DFT results

Pd (110) (terminated by Pd over Pd) was studied in r²SCAN, where its work function equals 4.7 eV. Experiment gives it a work function of 5.07 eV ((110) face, from a review of measurements).
Within r²SCAN, the (11-23) surface plane of titanium sulfide Ti2S3 (space group R-3) (terminated by a half layer of Ti over 3 S) is found to have a work function of 4.7 eV.